Within HSE06 hybrid DFT, niobium(V) oxide (P2/m, no. 10) is found to have a V/N of 12.1 Å^3/atom. Measurements on Nb2O5 (C2/c) find a volume of 11.91 Å³/atom (diffraction).
The (001) surface of cubic KBH4 (F-43m) (10.0 Å film) was studied in DFT-LDA, where its surface ionization energy equals 6.75 eV.
Within PBEsol with the coupling to phonons, BaSr2Ca (Fm-3m, no. 225) is found to have a Sommerfeld coefficient of 7.37 mJ/(mol K²).
Within r2SCAN+D4, CN2S2Cl2 (Cmcm, no. 63) is found to have a mass density of 2.11 g/cm3 and a formation energy ΔE_cp relative to the most competing phases of 233 meV/atom.